First-principles data

Q: What does r²SCAN+U give for AlCrGa2O6 (Cmc21)?
A: The largest atomic moment is 2.41 μB, the magnetisation is 0.00 T and the lead of parallel spins over the best other order is -8 meV per magnetic atom.

Q: What does PBEsol give for CsCl-type MoTa (on the lattice of WMo)?
A: The electron-phonon coupling constant λ is 0.244 and the electrons' mean free path at 300 K is 19.29 nm.

Task: estimate the r2SCAN result for KPd2Sb2 (I4/mmm).
Answer: net moment 0.00 μB per atom

Q: What does PBEsol give for LaCu2 (P6/mmm)?
A: The resistivity from phonons at 300 K (in the basal plane) is 15.56 μΩ cm, the resistivity from phonons at 300 K (along c) is 26.67 μΩ cm, the electron-phonon coupling constant λ is 0.419 and the electrons' mean free path at 300 K is 6.468 nm.

Q: What does r2SCAN give for Na2O8S2 (P-1)?
A: The volume is 13.4 Å³ per atom.
Experimentally, it has a volume of 12.66 Å³/atom (150 K, diffraction).

Task: estimate the PBEsol result for Li2MgGa2 (R-3m).
Answer: energy of formation -0.22 eV per atom

Q: What does r2SCAN give for BPt2 (P41) (no spin)?
A: The volume is 13.3 Å³ per atom.

Task: estimate the r²SCAN+U result for Ba2Fe6O11 (C2/m).
Answer: volume 13.7 Å³ per atom
Experiment gives Ba2Fe6O11 (Pnnm) a volume of 13.97 Å³/atom (diffraction).

Task: estimate the r²SCAN+rVV10 result for Cu2O5S (P-1).
Answer: density 4.29 g/cm³, energy above competing phases 24 meV/atom and cohesive energy 4.32 eV/atom
Measurements on Cu2O5S (dolerophanite, C2/m) find a density of 4.171 g/cm³ (298 K, X-ray diffraction).

Q: What does MACE-MPA-0 (machine-learned potential) give for NbRu2Ta (P4/mmm) (remark: without LO-TO splitting)?
A: The top optical phonon is 183 cm⁻¹.

Q: What does MS2 give for rock-salt CaSe (Fm-3m) (at 2 GPa)?
A: The mean electron mass is 0.39 electron masses.

Task: estimate the GW (G0W0 from PBE) result for B2NP (P-4m2) (-1.5% biaxial strain in the (001) plane).
Answer: calculated band gap 1.95 eV

Q: What does r2SCAN give for FeVO3 (Pna21)?
A: The net moment is 0.00 μB per atom.
In the lab, FeVO3 (phase not stated) shows a saturation moment per atom of 0.03 μB (4.2 K, at 11 kG, weak net moment, vibrating coil magnetometer).

Task: estimate the r2SCAN result for Ca3O6W (P21/c).
Answer: calculated least direct gap 3.86 eV

Q: What does PBE+D3(BJ) give for a 2D sheet of GaSbSe2Te (Cm) (2 layers)?
A: The cleavage energy is 0.43 J/m².

Q: What does spin-polarised G0W0 from r²SCAN (with PBEsol+U's spin-orbit coupling added) give for AgCoF3 (R-3c) (start: r²SCAN)?
A: The band gap by G0W0 from r2SCAN with spin-orbit coupling is 3.17 eV, the splitting of the conduction edge between the spins by G0W0 from r2SCAN with spin-orbit coupling is 0.00 eV and the margin from the conduction edge up to the lowest empty d level by G0W0 from r2SCAN with spin-orbit coupling is 2.31 eV.

Q: What does r2SCAN give for In3GaP4 (I-42m)?
A: The volume is 24.3 Å³ per atom.

Task: estimate the r²SCAN+rVV10 result for Hg5SbTe4 (I-4m2).
Answer: volume 34.4 Å³ per atom

Q: What does r2SCAN give for Bi2MnO6 (P312)?
A: The volume is 13.3 Å³ per atom.

Q: What does r²SCAN+rVV10 give for cubic F2Pb?
A: The net moment is 0.00 μB per atom.

Task: estimate the HSE06 result for the ilmenite-type MgO3Sn (11-20) surface (R-3) (7.9 Å film).
Answer: surface electron affinity 5.03 eV

Task: estimate the HSE06 result for KPt7(CN)15 (C2).
Answer: calculated least direct gap 4.11 eV and calculated band gap with spin-orbit coupling 3.74 eV

Q: What does PBEsol give for CaCrS4 (I41/amd)?
A: The elastic constant C11 is 64.48 GPa, the elastic constant C12 is 8.83 GPa, the elastic constant C13 is 24.26 GPa, the elastic constant C33 is 92.50 GPa and the elastic constant C44 is 10.36 GPa.

Task: estimate the r²SCAN+rVV10 result for Ba3MnS5 (P63/m).
Answer: density 4.61 g/cm³, energy above competing phases 43 meV/atom and cohesive energy 4.72 eV/atom